For Cf, the first ionization energy is 6.28 eV. The element Es has a first ionization energy of 6.37 eV. In the gas phase, No has a first ionization energy of 6.63 eV as a free atom. The first ionization energy of Lr is 4.96 eV.